## trigonal ordered Hf<sub>0.75</sub>Ti<sub>0.25</sub>Sb<sub>0.5</sub>P<sub>0.5</sub> (space group P3m1)
r²SCAN results
resistivity times mean free path along worst axis: 56.1 ×10⁻¹⁶ Ω m²

## rhombohedral ZrS<sub>2</sub> (space group R-3m), (0001) surface plane, terminated by S over Zr, S and S, from the bulk band edges
r²SCAN+rVV10 results
surface ionization energy: 6.6 eV
experiment: ZrS2 (P-3m1): surface ionisation energy = 6.9 eV (single crystal, (001) face, photoemission threshold)

## trigonal Ge<sub>2</sub>As<sub>2</sub>Te<sub>5</sub> (space group P-3m1)
r²SCAN+rVV10 results
computed layer band gap: 0.43 eV
computed layer least direct gap: 0.53 eV
computed layer band gap with spin-orbit coupling: 0.36 eV

## tetragonal SrNbNO<sub>2</sub> (space group P4mm), +3% shear strain between [100] and [001]
PBEsol results
remark: without LO-TO splitting
highest zone-center phonon frequency: 783 cm⁻¹